Values from experiment

## MoAs2 (C2/m, monoclinic, 300 K)
Measured results
resistivity: 190 μΩ cm

## BaFe2Al9 (P6/mmm, hexagonal BaFe2Al9 type, along c, 300 K)
Measured results
resistivity: 144 μΩ cm

## Rh0.963Pb2.037 (I4/mcm, 295 K)
Measured results
resistivity: 70.15 μΩ cm